With DFT-r2SCAN, we obtain for CuPt$_9$Nb$_2$ (No. 123) a small-sphere absorption in water over the 400–700 nm range of 7.9 μm²/μm³ and a small-sphere absorption in water over the 700–1350 nm range of 2.5 μm²/μm³.
Calculations on Ti$_2$Sr$_2$BaO$_7$ (No. 139) with DFT-r2SCAN yield a formation energy of -3.37 eV per atom.
With r2SCAN with HSE06 band edges, we obtain for a substitutional C impurity at the N site (CN) in cubic spinel germanium(IV) nitride an E$_{ZPL}$ (electron capture, initial charge 0) of 2.13 eV, a Franck–Condon relaxation energy on electron trapping by the 0 charge state of 0.60 eV, an average phonon energy for electron capture in charge state 0 of 69 meV, a lower-bound Huang-Rhys factor for capture of an electron by the defect with charge 0 of 8.6 and a peak photon energy emitted if electron capture by the 0 charge state is radiative of 1.54 eV.
Calculations on CuPt$_2$Sc (No. 47) with DFT-r2SCAN yield a PDOS(E$_F$) of scandium 3d orbitals per eV per atom of Sc of 0.28, a PDOS(E$_F$) of platinum 5d orbitals per eV per atom of Pt of 0.18 and a PDOS(E$_F$) of copper 3d orbitals per eV per atom of Cu of 0.078.
Calculations on Ni$_6$WTa (No. 25) with DFT-r2SCAN yield a B$_0$ of 258 GPa.
With DFT-PBEsol, we obtain for a substitutional Sn impurity at the In site (SnIn) in InNi$_4$Zr (No. 216) (x_Sn = 25%) an electronic DOS in a window of about ±0.4 eV centered on the Fermi energy of 0.852 states/eV per atom.
With DFT-r2SCAN, we obtain for ZrVAs (I4/mmm) a shear modulus G of 73.5 GPa, an elastic modulus (E) of 189 GPa, a Poisson ratio of 0.28, a volumetric mass density of 7.14 g/cm3, a bulk modulus of 145 GPa and a universal anisotropy of 1.3.
Calculations on bismuth oxyselenide (No. 15) with r2SCAN+rVV10 and r2SCAN yield a main Raman peak position of 79 cm-1, an area fraction of the most intense Raman line in per cent of 28, a scattering efficiency per unit path length and solid angle of the strongest Raman peak of 11000 ×10⁻⁹ per cm per sr, a Raman scattering efficiency dS/dΩ summed over all modes of 40000 ×10⁻⁹ per cm per sr and an orientationally averaged clamped-ion permittivity of 10.20. Experimentally, Bi2O2Se (I4/mmm) has an electronic permittivity of 13.3 (single crystal, in the basal plane, infrared reflectivity fit).
With DFT-r2SCAN, we obtain for TiZrCa$_2$N$_4$ (No. 10) a B/G of 1.33, a v$_l$ of 8.91 km s⁻¹, a transverse speed of sound of 5.47 km s⁻¹, a mean sound velocity v$_m$ of 6.03 km s⁻¹, a Debye temperature of 776 K and a glass limit of κ$_{lat}$ of 2.1 W/m-K.
Calculations on MgLiRbS$_2$ (No. 119) with DFT-r2SCAN yield a formation energy of -1.58 eV per atom.
With r2SCAN+rVV10, we obtain for tungsten(VI) oxytetrachloride (No. 79) a distance to the convex hull of 0.0 meV/atom, an atomization energy per atom of 4.19 eV per atom, a volumetric mass density of 4.09 g/cm3 and a formation energy with SOC of -1.430 eV per atom. Experimentally, WOCl4 (I4) has a density of 3.95 g/cm³ (tetragonal) and a formation enthalpy of -671.1 kJ/mol, or -1.159 eV/atom (tetragonal, 298 K).
Calculations on CrCuBaSe$_3$ (No. 11) with DFT-r2SCAN yield an average volume per atom of 23.4 A^3/atom.
Calculations on AgNa$_2$Sb (No. 63) (temperature: 600, bands: hse06, carriers: electrons, doping: 19) with r2SCAN's bands fitted to HSE06's (with spin-orbit coupling) yield a HSE06 band gap of the underlying bands, including spin–orbit coupling of 0.99 eV.
With DFT-r2SCAN, we obtain for Dy2ReB6 (Pbam) (remark: 4f levels left out) a calculated E$_g$^SOC of 0.00 eV.
With DFT-r2SCAN, we obtain for CaBa$_5$ (No. 123) an a of 5.056 angstrom, a c-axis length of 14.45 angstrom, a volumetric mass density of 3.268 g/cm3, a mean nearest-neighbor separation of 4.280 angstrom and an average distance between Ca and its 8 nearest neighbours of 4.184 angstrom.
With DD-RSH-CAM, we obtain for a native Sb interstitial (Sb$_\text{i}$) in rhombohedral antimony triiodide (remark: further charges may be stable) a (-/3+) CTL above the VBM of 1.34 eV and a (-/3+) CTL below the CBM of 1.59 eV.